DFT results

Formula & Space group & Case & Theory & Calculated energy band gap [eV] & measured \\
\hline
chalcopyrite MgSiP$_{2}$ & No. 122 & r²SCAN-relaxed geometry & PBE0 & 2.67 & band gap 2.34 eV (chalcopyrite, UV-vis-NIR transmittance) \\
ZnSc$_{2}$Se$_{4}$ & No. 227 & - & HSE06 & 1.01 & band gap 1.35 eV (powder, diffuse reflectance) \\
Ca$_{4}$CoO$_{6}$ & No. 167 & - & HSE06 & 3.02 & - \\
KSnFI$_{2}$ & No. 11 & (001) biaxial strain, ε = -3% & Hartree-Fock & 8.43 & - \\
TaW$_{2}$Nb & No. 71 & - & r2SCAN+D3(BJ)-ATM+SOC & 0.00 & - \\
Zr2CN & P63/mmc & - & r2SCAN & 0.00 & - \\
cubic Cs2NaAlF6 & Fm-3m & -2% biaxial strain in the (001) plane & HSE06 & 9.06 & - \\
CuGePS & No. 29 & - & r2SCAN & 0.63 & - \\
BaLaCu$_{2}$Ge$_{2}$ & No. 99 & - & HSE06 & 0.00 & - \\
Sr3Ca2Mg & Cmmm & - & r2SCAN & 0.00 & - \\
NbNi2B2 & I4/mmm & - & r2SCAN & 0.00 & - \\
CoNi$_{3}$S$_{4}$ & No. 215 & - & optB88-vdW+SOC & 0.00 & - \\
SrMgZnAl2 & I-4m2 & - & PBEsol & 0.00 & - \\
YZn$_{2}$MoO$_{6}$ & No. 7 & - & r2SCAN & 0.27 & - \\
ScAg$_{3}$As$_{2}$O$_{8}$ & No. 12 & ε_[010] = +1%, uniaxial & LDA & 0.88 & - \\
stannite-type Cu$_{2}$HgSiTe$_{4}$ & - & - & evGW0@r2SCAN & 0.48 & - \\